Simulation summary

With SG4, we obtain for CsCl-type PdAl ((001)-plane biaxial strain: +2.4%) (remark: doubtful: the k-mesh, or the interpolation on it, may be too coarse; without LO-TO splitting) a highest-frequency Γ mode without LO–TO splitting of 235 cm^-1. With MACE-MPA-0 (machine-learned potential), we obtain for SrAuSbTe3 (P21/m) (remark: without LO-TO splitting) a highest-frequency Γ mode without LO–TO splitting of 142 cm^-1. With DFT-r2SCAN, we obtain for Nb2AlC MAX phase (P63/mmc) (remark: without LO-TO splitting) a highest-frequency Γ mode without LO–TO splitting of 634 cm^-1. With DFT-PBEsol, we obtain for KAlSe2 (I-42d) (remark: without LO-TO splitting) a highest-frequency Γ mode without LO–TO splitting of 375 cm^-1. Calculations on YTeO4F (C2/m) with DFT-r2SCAN (remark: without LO-TO splitting) yield a highest-frequency Γ mode without LO–TO splitting of 873 cm^-1. With r²SCANh, we obtain for Cu3Ta7O19 (P63/m) (remark: without LO-TO splitting) a highest-frequency Γ mode without LO–TO splitting of 1016 cm^-1. Calculations on coesite (silica) ((010)-plane biaxial strain: -0.5%) with DFT-PBEsol (remark: without LO-TO splitting) yield a highest-frequency Γ mode without LO–TO splitting of 1199 cm^-1. In experiments on unstrained SiO2 (P42/mnm), the highest zone-centre phonon is 966.2 cm⁻¹ (Raman). With r²SCAN+U, we obtain for Ba3CoScO6 (R-3c) (remark: without LO-TO splitting) a highest-frequency Γ mode without LO–TO splitting of 587 cm^-1. With DFT-r2SCAN, we obtain for Ba3Bi2TeO9 (P-3c1) (remark: without LO-TO splitting) a highest-frequency Γ mode without LO–TO splitting of 664 cm^-1. Calculations on MgSi2O5 (Cmcm) with DFT-PBEsol (remark: without LO-TO splitting) yield a highest-frequency Γ mode without LO–TO splitting of 900 cm^-1. Calculations on LuMoN3 (Cmcm) (on the lattice of BiMoN3) with DFT-PBEsol (remark: without LO-TO splitting) yield a highest-frequency Γ mode without LO–TO splitting of 867 cm^-1. Calculations on BiLuO3 (R3c) with DFT-r2SCAN (remark: without LO-TO splitting) yield a highest-frequency Γ mode without LO–TO splitting of 633 cm^-1. With DFT-r2SCAN, we obtain for tungsten diarsenide (C2/m) (+3% [010] uniaxial strain, lateral dimensions fixed) (remark: without LO-TO splitting) a highest-frequency Γ mode without LO–TO splitting of 279 cm^-1. Calculations on Si3CSn2 (Imm2) ((100)-plane biaxial strain: -0.75%) with PET-OMAD-S (machine-learned potential) (remark: without LO-TO splitting) yield a highest-frequency Γ mode without LO–TO splitting of 543 cm^-1. Calculations on Ag2Ga2SSe3 (C2) ((001)-plane biaxial strain: +1.6%) with DFT-PBEsol (remark: without LO-TO splitting) yield a highest-frequency Γ mode without LO–TO splitting of 320 cm^-1. Calculations on BiMg2IrO8 (Cmmm) with DFT-r2SCAN (remark: without LO-TO splitting) yield a highest-frequency Γ mode without LO–TO splitting of 777 cm^-1. Calculations on C12H16N6Zn (Fddd) with r²SCAN+rVV10 (remark: without LO-TO splitting) yield a highest-frequency Γ mode without LO–TO splitting of 3444 cm^-1. Calculations on BaCdBiCl (P4/nmm) with DFT-PBEsol (remark: without LO-TO splitting) yield a highest-frequency Γ mode without LO–TO splitting of 198 cm^-1. Calculations on zincblende beryllium sulfide (F-43m) with DFT-r2SCAN (remark: without LO-TO splitting) yield a highest-frequency Γ mode without LO–TO splitting of 564 cm^-1. With SevenNet-l3i5 (machine-learned potential), we obtain for Ti2PtNiAl2 (P-6m2) (remark: without LO-TO splitting) a highest-frequency Γ mode without LO–TO splitting of 299 cm^-1. Calculations on MoCu3Al6 (P3m1) with SevenNet-0 (machine-learned potential) (remark: without LO-TO splitting) yield a highest-frequency Γ mode without LO–TO splitting of 349 cm^-1. Calculations on Mo3Cr (Immm) with MACE-MPA-0 (machine-learned potential) (remark: without LO-TO splitting) yield a highest-frequency Γ mode without LO–TO splitting of 240 cm^-1. With r²SCAN+D3(BJ), we obtain for GaBiSe (P21/m) (keeping the AlBiSe lattice) (remark: without LO-TO splitting) a highest-frequency Γ mode without LO–TO splitting of 257 cm^-1. With DFT-r2SCAN, we obtain for η-Mn3N2 (I4/mmm) (remark: without LO-TO splitting) a highest-frequency Γ mode without LO–TO splitting of 640 cm^-1.